Calculated properties

beta-MoB2 (R-3m) | r2SCAN | D(E) averaged from about 0.2 eV below to about 0.2 eV above EF: 0.298 states/eV per atom | ħω_p (directional average): 6.283 eV | free-carrier plasma energy in the ab plane: 5.550 eV | Drude plasma energy ħω_p along the c axis: 7.537 eV | bulk resistivity × MFP, directional mean: 8.887 10⁻¹⁶ Ω m² | basal-plane ρλ: 10.56 10⁻¹⁶ Ω m²
Ta3Sb (Pm-3n, No. 223) | PBE | D(E) averaged from about 0.2 eV below to about 0.2 eV above EF: 0.369 states/eV per atom
Li2AgAl (F-43m, No. 216) | WC | D(E) averaged from about 0.2 eV below to about 0.2 eV above EF: 0.321 states/eV per atom | mean magnitude of the group velocity on the Fermi surface: 10.05 10⁵ m/s
ZnHfH6 (R-3m), at 20 GPa | PBE | D(E) averaged from about 0.2 eV below to about 0.2 eV above EF: 0.061 states/eV per atom
MoPBr (P-6m2, No. 187) | PBE+D3(BJ) | D(E) averaged from about 0.2 eV below to about 0.2 eV above EF: 0.888 states/eV per atom
WRu2Al (Fm-3m, No. 225) | WC | D(E) averaged from about 0.2 eV below to about 0.2 eV above EF: 0.981 states/eV per atom | mean magnitude of the group velocity on the Fermi surface: 2.572 10⁵ m/s
Ag (Fm-3m), -2% biaxial strain in the (001) plane | PBEsol | D(E) averaged from about 0.2 eV below to about 0.2 eV above EF: 0.261 states/eV per atom | mean magnitude of the group velocity on the Fermi surface: 14.20 10⁵ m/s | ħω_p (directional average): 9.251 eV | free-carrier plasma energy in the ab plane: 9.246 eV | Drude plasma energy ħω_p along the c axis: 9.260 eV | bulk resistivity × MFP, directional mean: 8.323 10⁻¹⁶ Ω m²; vs experiment: unstrained Ag (Fm-3m): plasma energy = 9.2 eV (Drude fit with constant interband permittivity), plasma energy = 9.02 eV (Drude fit to optical data), plasma energy = 8.81 eV
tetragonal BaNi2As2 (I4/mmm, No. 139) | PBEsol | D(E) averaged from about 0.2 eV below to about 0.2 eV above EF: 0.752 states/eV per atom
CsCl-type AuZn | WC+SOC | D(E) averaged from about 0.2 eV below to about 0.2 eV above EF: 0.240 states/eV per atom | mean magnitude of the group velocity on the Fermi surface: 14.30 10⁵ m/s
NaCl-type ScSe | AM05 | D(E) averaged from about 0.2 eV below to about 0.2 eV above EF: 0.586 states/eV per atom | mean magnitude of the group velocity on the Fermi surface: 6.746 10⁵ m/s | Voigt–Reuss–Hill shear modulus: 42.91 GPa | Young's modulus (Voigt–Reuss–Hill average): 111.0 GPa | elastic stiffness c11: 221.1 GPa | elastic stiffness c12: 24.14 GPa
HfZrNb2N4 (P-6m2, No. 187) | PBEsol | D(E) averaged from about 0.2 eV below to about 0.2 eV above EF: 0.372 states/eV per atom | Voigt–Reuss–Hill shear modulus: 171.1 GPa | Young's modulus (Voigt–Reuss–Hill average): 431.7 GPa | elastic stiffness c11: 546.9 GPa | elastic stiffness c12: 188.9 GPa | elastic stiffness c13: 161.8 GPa
IrCoSi4 (R-3m) | PBE | D(E) averaged from about 0.2 eV below to about 0.2 eV above EF: 0.339 states/eV per atom
Co2ZrSi2 (I4/mmm, No. 139), at 10 gigapascals | LDA | D(E) averaged from about 0.2 eV below to about 0.2 eV above EF: 0.462 states/eV per atom
AlZrCN (R3m) | LDA (VWN) | D(E) averaged from about 0.2 eV below to about 0.2 eV above EF: 0.051 states/eV per atom
InAg2Sb (P-6m2) | PBE | D(E) averaged from about 0.2 eV below to about 0.2 eV above EF: 0.383 states/eV per atom | mean magnitude of the group velocity on the Fermi surface: 8.869 10⁵ m/s
W3Re2 (R-3m) | PBE | D(E) averaged from about 0.2 eV below to about 0.2 eV above EF: 0.699 states/eV per atom
In (I4/mmm), +1.5% biaxial strain in the (110) plane, other dimensions held | r2SCAN | D(E) averaged from about 0.2 eV below to about 0.2 eV above EF: 0.428 states/eV per atom | mean magnitude of the group velocity on the Fermi surface: 15.56 10⁵ m/s | ħω_p (directional average): 10.52 eV | bulk resistivity × MFP, directional mean: 7.373 10⁻¹⁶ Ω m² | mean biaxial stress (tension positive): 1.257 GPa; vs experiment: unstrained In (I4/mmm): plasma energy = 10.9 eV (unrestricted Drude plus two-Lorentz fit)
AlB2-type ScB2 (P6/mmm, No. 191), -1.6% isotropic strain within the (10-10) plane | PBE | D(E) averaged from about 0.2 eV below to about 0.2 eV above EF: 0.302 states/eV per atom | mean magnitude of the group velocity on the Fermi surface: 6.027 10⁵ m/s | strain-induced change in total energy: 8.012 meV atom⁻¹ | mean biaxial stress (tension positive): -8.339 GPa
rock-salt CdTe (Fm-3m) | RPBE | D(E) averaged from about 0.2 eV below to about 0.2 eV above EF: 0.438 states/eV per atom | mean magnitude of the group velocity on the Fermi surface: 5.195 10⁵ m/s | E − EZB: 223.1 meV atom⁻¹
niccolite (NiAs), +2% isotropic strain within the (11-20) plane | PBEsol | D(E) averaged from about 0.2 eV below to about 0.2 eV above EF: 0.544 states/eV per atom | mean magnitude of the group velocity on the Fermi surface: 5.892 10⁵ m/s | ħω_p (directional average): 6.454 eV | bulk resistivity × MFP, directional mean: 8.397 10⁻¹⁶ Ω m² | strain-induced change in total energy: 6.345 meV atom⁻¹ | mean biaxial stress (tension positive): 3.511 GPa
Rb (Im-3m, No. 229), +2.4% isotropic strain within the (111) plane | PBEsol | D(E) averaged from about 0.2 eV below to about 0.2 eV above EF: 0.892 states/eV per atom | mean magnitude of the group velocity on the Fermi surface: 7.362 10⁵ m/s | ħω_p (directional average): 3.759 eV | free-carrier plasma energy in the ab plane: 3.759 eV | Drude plasma energy ħω_p along the c axis: 3.760 eV | bulk resistivity × MFP, directional mean: 25.41 10⁻¹⁶ Ω m²; vs experiment: unstrained Rb (Im-3m): plasma energy = 3.65 eV (from optical plasma edge, core polarisation neglected)
hexagonal PdTe | PBEsol | D(E) averaged from about 0.2 eV below to about 0.2 eV above EF: 0.499 states/eV per atom | mean magnitude of the group velocity on the Fermi surface: 5.885 10⁵ m/s | Voigt–Reuss–Hill shear modulus: 23.76 GPa | Young's modulus (Voigt–Reuss–Hill average): 66.75 GPa | elastic stiffness c11: 152.5 GPa | elastic stiffness c12: 114.9 GPa
Cu3Au-type Pt3Sn, at 6 gigapascals | PBEsol | D(E) averaged from about 0.2 eV below to about 0.2 eV above EF: 0.300 states/eV per atom | mean magnitude of the group velocity on the Fermi surface: 3.174 10⁵ m/s | Voigt–Reuss–Hill shear modulus: 77.92 GPa | Young's modulus (Voigt–Reuss–Hill average): 212.7 GPa | elastic stiffness c11: 345.5 GPa | elastic stiffness c12: 221.7 GPa
Cr3Si-type V3Co, keeping the V3Rh lattice | vdW-DF-C09 | D(E) averaged from about 0.2 eV below to about 0.2 eV above EF: 0.842 states/eV per atom | maximum local spin moment: 0.000 μ_B